By experiment, one obtains for Cs3Ge4Au (Pmmn, Z = 2, diffraction) a cell volume V of 571 Å³.